Formula & Space group & Case & Functional & Remark & Result & measured \\
\hline
In3AlN4 & Cm & electrons & HSE06 + SOC & - & Seebeck coefficient α for a doping density of 1e+18/cm³ at 300 K -248 μV K⁻¹; Seebeck coefficient α for a doping density of 1e+19/cm³ at 300 K -91 μV K⁻¹; Seebeck coefficient α for a doping density of 1e+20/cm³ at 300 K -25 μV K⁻¹ & - \\
NbY₂KO₆ & R3, #146 & - & LDA & doubtful & hole eff. mass (directional harmonic avg.) 2.523 m0 & - \\
CoVNb & Amm2, #38 & - & r²SCAN+DMFT at 600 K with a fixed double counting, paramagnetic & - & charge gap of the paramagnetic DMFT solution 0.0 eV; ratio of the DMFT effective mass to the band mass 1.25; DMFT Sommerfeld coefficient per mole of formula units 12.9 mJ/(mol K²); largest DMFT instantaneous local moment m_inst along the spin quantisation axis 1.85 μB; maximum single-axis long-lived local moment of the paramagnetic phase from DMFT 0.19 μB & - \\
AgMo3O10 & P2/c & - & r²SCAN+U & - & largest local moment 0.39 μB; magnetization 0.00 T; energy gain of the FM state over the most stable alternative spin configuration -44 meV per magnetic atom & - \\
SrZn3Ge2 & C2/m & - & r2SCAN & - & ε″ (interband, 3 eV) 22; ε″ (interband, 5 eV) 6.6 & - \\
AlIn₃As₂Sb₂ & P3m1, #156 & - & GAM & - & lowest optical-branch frequency at the BZ center (negative for an imaginary mode) 32.57 cm-1 & - \\
NiZrSi & P4/nmm, #129 & - & PBEsol & - & lowest optical-branch frequency at the BZ center (negative for an imaginary mode) 144.8 cm-1; ρab (phonon-limited, 300 K) 21.06 μΩ cm; ρc (phonon-limited, 300 K) 37.77 μΩ cm; λep 0.192; electronic mean free path ℓ at 300 K 8.179 nm & - \\
In₂EuAs₂ & P6₃/mmc, #194 & - & r²SCAN+rVV10 & - & V/N 27.4 Å³/atom & volume 27.42 Å³/atom (90 K, diffraction) \\
Ti₃V₂WP₆O₂₄ & R3, #146 & - & r²SCAN+U & - & nearest-neighbour bond length d(P–O) 1.50 Å; nearest-neighbour bond length d(Ti–O) 1.87 Å; nearest-neighbour bond length d(W–O) 2.07 Å; nearest-neighbour bond length d(V–O) 2.16 Å & - \\
RbHf₂P₃O₁₂ & R3̄c, #167 & - & HSE06 & - & optical dielectric constant 2.70; refractive index n 1.64; refractive index anisotropy (Δn) 0.028; reflectance in the transparent region below the gap 0.059; electronic polarizability 22.8 Å³ per formula unit & - \\
HfInAgS₃ & Cmcm, #63 & - & r2SCAN & - & bulk modulus B0 53 GPa & - \\
NbGdNaKO₅ & P4/nmm, #129 & - & r2SCAN & - & electron effective mass in the ab plane 0.78 m0; conduction-band effective mass along c 1.1 m0 & - \\
CsCeCuS3 & Cmcm & - & r²SCAN+rVV10 & - & average on-site IFC (Cs) 33 N/m; average on-site IFC (Ce) 185 N/m; average on-site IFC (Cu) 72 N/m; average on-site IFC (S) 104 N/m & - \\
GaNiY₂ & P4/mmm, #123 & - & r2SCAN & - & enthalpy of formation -0.51 eV per atom & - \\
alpha-UNa₂O₄ & - & n-type conduction & r²SCAN + SOC & The electrons are so heavy that they may hop rather than move in bands, which the calculation assumes & Seebeck coefficient α for a doping density of 1e+18/cm³ at 600 K -826 μV K⁻¹; Seebeck coefficient α for a doping density of 1e+19/cm³ at 600 K -627 μV K⁻¹; Seebeck coefficient α for a doping density of 1e+20/cm³ at 600 K -428 μV K⁻¹; Seebeck coefficient α for a doping density of 1e+21/cm³ at 600 K -226 μV K⁻¹ & - \\
BaCa2MgSi2O8 & P-3 & F on O's site, site 2d at 1/3 2/3 0.01 & DD-RSH-CAM & - & (+/-) level relative to the valence band maximum 6.88 eV; (+/-) level's depth below the conduction band minimum 1.93 eV & - \\
Al₄CuCo₂Ru & I4/mmm, #139 & +0.75% biaxial strain in the (001) plane & PBEsol & - & V/N 12.2 Å³/atom & - \\
CaAl2Te4 & P4/nbm & La on Ca's site, in the growth that favours it most & r²SCAN+rVV10 with HSE06 band edges & further charges may be stable & defect formation enthalpy with the Fermi energy at midgap -0.23 eV & - \\
GaNi₆As & P4/mmm, #123 & - & r2SCAN & - & electric field gradient Vzz at Ga -0.02 ×10²¹ V/m²; electric field gradient Vzz at As 0.82 ×10²¹ V/m²; asymmetry parameter of the electric field gradient at As 0.00; As quadrupolar coupling constant CQ (absolute value) 6.13 MHz; highest nuclear quadrupole resonance frequency of arsenic 3.07 MHz & - \\
MnTl₃Cl₅ & I4/mcm, #140 & - & r²SCAN + SOC & - & MAE per unit volume 0.023 MJ/m³; magnetic anisotropy energy (MAE) 0.036 meV per magnetic atom & - \\
ZnHf₂Sc & I4/mmm, #139 & - & r2SCAN & - & total spin magnetic moment with spin-orbit coupling 0.20 μB per formula unit & - \\
CoMnSi₄ & P4/mmm, #123 & on the lattice of MnOsSi4 & r2SCAN & - & density of states within about 0.2 eV of the Fermi energy 0.627 states/eV per atom & - \\
NiCa₂IO₆ & P2₁/c, #14 & - & r²SCAN+U & - & density of states at the Fermi level with spin-orbit coupling 0.08 per eV per atom & - \\
Ga5As3Sb2 & Cm & Te substituting for Sb, 1 in 6 & r²SCAN+SOC & doubtful: it includes the strain energy of another functional's geometry & energy of substitution 0.49 eV & - \\